TiVN2 (space group No. 166) by r2SCAN → Wulff-averaged surface energy 1.52 J m⁻², flatness of the minimum-surface-energy crystal shape 1.02, elongation of the Wulff shape 1, sphericity of the Wulff shape 0.81, formation energy E_f of 5 nm NPs -1.491 eV per atom
(100)-oriented CaHf2Rh3 surface (space group No. 123), a half-occupied layer of Rh termination above CaHf2 by r2SCAN → surface energy 1.89 J m⁻²
TiV2MoN2 (space group No. 44) by LDA (remark: doubtful: it includes the strain energy of another functional's geometry) → formation energy per atom -1.27 eV per atom
Ba2Pd (space group No. 139) by PBEsol → C44 5.56 GPa, νH 0.325, longitudinal acoustic velocity (polycrystalline average) 2.321 km s⁻¹, polycrystalline shear wave velocity 1.181 km s⁻¹, θD from the mean sound velocity 118.0 K
Sr3UO6 (space group No. 14) by r2SCAN (remark: without LO-TO splitting) → ω_max(Γ) 710 1/cm
TaNb2Mo3 (space group No. 10), -1.5% isotropic strain within the (001) plane by r2SCAN → unit-cell edge length a 2.779 angstrom, cell length b 4.420 angstrom, lattice parameter c 8.092 angstrom, crystallographic density Dx 10.94 g cm⁻³, mean nearest-neighbor separation 2.735 angstrom, shortest center-to-vertex distance in the Mo coordination polyhedron 2.733 angstrom
CoRh2Se4 (space group C2/m) by HSE06 → largest local spin magnetic moment μ_spin 1.366 μ_B
chalcopyrite ZnGeP2 (space group I-42d) by r2SCAN0 → bulk modulus B 90 GPa; vs lab value: bulk modulus 79 GPa (energy-dispersive x-ray diffraction in a diamond anvil cell)
CaFe4Sb12 (space group Im-3) by r2SCAN → bulk modulus B 73 GPa; vs lab value: bulk modulus 87 GPa (filled skutterudite, 300 K, high-pressure synchrotron powder XRD)
TiNbMo (space group No. 107) by r2SCAN → resistivity × MFP, worst axis 12.4 ×10⁻¹⁶ Ω m²
LaMg4Rh2 (space group No. 136) by r2SCAN → hyperbolic spectral bandwidth Δ(ħω) 0.00 eV, avg. Im ε_inter for λ from 800 to 2500 nm 50
SrNi2Ge (space group No. 194) by MACE-MPA-0 (machine-learned potential) → formation energy per atom -0.42 eV per atom